Calculated properties

Compound; Symmetry; System; Functional; Driving force to decompose in water at pH 7 and 1.23 V [eV per atom]; Share of its atoms other than O and H that dissolve or leave as gas at pH 7 and 1.23 V [%]; Volume of the solids with oxygen that it turns into at pH 7 and 1.23 V, over its own
AuKCs; Pnma; pH: 7; a Pourbaix diagram (r2SCAN, with tabulated energies of ions and oxides); 2.55; 67; 0.0
Fe4Sr4O11; I4/mmm; pH: 7; a Pourbaix diagram (r2SCAN+U, with tabulated energies of ions and oxides); 0.29; 50; 0.4
Ni7MgCa2B2; R-3m; pH: 7; a Pourbaix diagram (r2SCAN, with tabulated energies of ions and oxides); 4.10; 100; 0.0